formula, symmetry, system, functional, remark, result, expt.
BaBi2O5 (barium bismuth oxide), Cmcm, p-type carriers, r2SCAN + SOC, "The undoped crystal's own electrons and holes change the coefficient by 10 μV/K or more up to 10²⁰ per cm³ at 300 K, up to 10²¹ at 600 K and up to 10²¹ at 900 K, and the second set's often at heavier doping and lower temperature too. Those values, of which some even have their sign reversed, hang on the overlap, and on giving electrons and holes the same relaxation time. r2SCAN can close a real gap. HSE06 gives these bands no gap", thermoelectric power at 900 K and a carrier density of 1e+18 cm⁻³ -7 μV K⁻¹; thermoelectric power at 900 K and a carrier density of 1e+19 cm⁻³ -5 μV K⁻¹; thermoelectric power at 900 K and a carrier density of 1e+20 cm⁻³ 13 μV K⁻¹; thermoelectric power at 900 K and a carrier density of 1e+21 cm⁻³ 104 μV K⁻¹, -
BSc3N4, Imm2, -, r²SCAN, -, mean atomic volume 12.4 Å³ per atom, -
C13H9BrOS, P21, -, HSE, -, computed electronic band gap 2.93 eV, -
tetragonal TiBaO3, -, substitutional Ru on the Ba site, r2SCAN with HSE06 band edges, "further charges may be stable; By its imaginary polar vibration the perfect crystal would distort at 0 K, and these numbers are for the undistorted form", zero-phonon line for electron capture in charge state +4 1.75 eV, -
As, I213, -, HSE, -, computed smallest valence-to-conduction band separation at the same k-point 1.83 eV, As (Cmce): band gap 0.29 eV (quoted from a scanning tunnelling study)
Ag3Bi8S13, C2/m, -, r2SCAN+rVV10, -, "sulfur 3p band centre (filled states only, Fermi level at zero) -4.06 eV", -
HfAsH, P-6m2, -, HSE, -, computed smallest valence-to-conduction band separation at the same k-point 0.25 eV, -
Cs7Ag4, P-3m1, -, r²SCAN, -, mean atomic volume 83.0 Å³ per atom, -
BaMn2Ge2 (barium manganese germanide), I4/mmm, -, r²SCAN, -, worst-axis resistivity scaling figure of merit ρ_0 × λ 181 ×10⁻¹⁶ Ω m², -
Ba2Cu2VF12 (barium copper vanadium fluoride), P-1, -, HSE, -, computed electronic band gap 3.24 eV, -
intermetallic Cu4Al3, C2/m, -, PET-MAD-S 1.6 (machine-learned potential), doubtful: it relaxed to a cell whose proportions differ from the given one's by over 8%, mean atomic volume 12.9 Å³ per atom, -
intermetallic V2WPt8, C2/m, -, r²SCAN, -, logarithmic volume derivative of the magnetic moment 2.77; bulk modulus B 259 GPa, -
BaTiS3 (barium titanium sulfide), Pm-3m, -, GGA-PBEsol, -, "near-Fermi-level density of states (DOS, window half-width ≈ 0.2 eV) 0.265 states/eV per atom; Voigt–Reuss–Hill shear modulus 41.29 GPa; Hill-averaged Young's modulus 106.1 GPa; elastic stiffness coefficient c11 140.6 GPa; elastic stiffness coefficient c12 52.77 GPa; elastic stiffness coefficient c44 39.63 GPa", -
intermetallic Sc6IrAu5, Cmmm, -, r²SCAN, -, ε_2 at 3 eV excluding the intraband (Drude) term 7.4; ε_2 at 5 eV excluding the intraband (Drude) term 8.5, -
intermetallic Y2MgCo2, P4/mbm, -, r²SCAN, -, small-sphere absorption in water over the 400–700 nm range 16 μm²/μm³; small-sphere absorption in water over the 700–1350 nm range 4.7 μm²/μm³, -
CoAg2Cu2, I4/mmm, "+2% biaxial strain in the (001) plane, other dimensions held", GGA-PBEsol, -, magnetic moment 0.30 μB/atom, -
TaOCl2Br, C2/m, "neutral Ta vacancy, 30-atom cell", rVV10, -, computed maximum bandgap in the neighbourhood of the Fermi energy 1.369 eV; computed occupied-unoccupied gap 0.000 eV, -
Ca2AgSb (calcium silver antimonide), Fm-3m, -, DFT-LDA, -, mean atomic volume 24.3 Å³ per atom, -
intermetallic Pd2Pb, P63/mmc, -, EAM (force field), -, elastic stiffness coefficient c11 61.25 GPa; elastic stiffness coefficient c12 178.2 GPa; elastic stiffness coefficient c13 60.10 GPa; elastic stiffness coefficient c33 174.0 GPa; elastic stiffness coefficient c44 4.12 GPa, -
MgPb2SnTe4 (magnesium lead tin telluride), P2/m, -, r²SCAN, doubtful, electron effective mass m* 0.23 m_e, -
MgCN2, R-3m, -, r²SCAN, -, bulk modulus K 106 GPa, -
CsNpTe2 (cesium neptunium telluride), P63/mmc, -, r2SCAN+rVV10, -, n-type DOS effective mass 0.71 m_e; effective conduction band density of states (300 K) 1.5e+19 per cm³; spacing of the two lowest conduction bands in the spin channel of the CBM 0.14 eV; separation between the spin-up and spin-down conduction band minima 0.43 eV; hole effective mass m_p* 0.83 m_e; valence band DOS mass 0.56 m_e, -
Bi4GaW4Ta9Cs, Pmmm, -, "a learned potential, on a structure that the potential relaxed and DFT didn't", -, "MLIP-relaxed volume (no DFT relaxation) 22.33 Å³ per atom; E_f (MLIP energy and geometry, not DFT-relaxed) -0.039 eV atom⁻¹; ML-potential decomposition energy (negative if stable, structure relaxed by the potential and not by DFT) 122 meV/atom", -
Na2Mn2(C2O4)(SO3)2·2H2O, C2/c, -, r2SCAN+U+rVV10, -, Mn 3d orbital occupancy per atom 5.2; VBM-referenced center of mass of the occupied Mn 3d partial DOS -2.24 eV; H 1s orbital occupancy per atom 0.4; VBM-referenced center of mass of the occupied H 1s partial DOS -7.83 eV; C 2p orbital occupancy per atom 1.8; VBM-referenced center of mass of the occupied C 2p partial DOS -7.60 eV, -